Computed values

tetragonal Zr₂As₂S (I4/mmm) was studied in rSCAN, where its average volume per atom equals 33 Å3/atom. In experiments on Ba2InSbSe5 (Cmc21), the volume is 29.56 Å³/atom (153 K, diffraction). orthorhombic Ba₂InSbSe₅ (Cmc2₁) was studied in PBE0, where its average volume per atom equals 30 Å3/atom. orthorhombic Hf₂ZrMoN₂ (Amm2) was studied in AM05, where its average volume per atom equals 14 Å3/atom. In the lab, BaCrP2O7 (P-1) shows a volume of 13.11 Å³/atom (diffraction). triclinic BaCrP₂O₇ (P1̄) was studied in DFT-PBEsol, where its average volume per atom equals 13 Å3/atom. Measurements on unstrained PtAl2 (Fm-3m) find a volume of 17.20 Å³/atom (diffraction). Within MACE-MPA-0 (machine-learned potential), fluorite-type PtAl₂ (uniaxial strain ε = +1% along [111]) is found to have an average volume per atom of 17 Å3/atom. Within r²SCAN+rVV10, trigonal ZrRuI₆ (P31m) is found to have an average volume per atom of 36 Å3/atom. Experiment gives TaPd3 (I4/mmm) a volume of 15.01 Å³/atom (diffraction). TiAl3-type TaPd₃ was studied in DFT (LDA), where its average volume per atom equals 15 Å3/atom. Within vdW-DF3-opt2, orthorhombic Be₂PN₃ (Cmc2₁) is found to have an average volume per atom of 8 Å3/atom.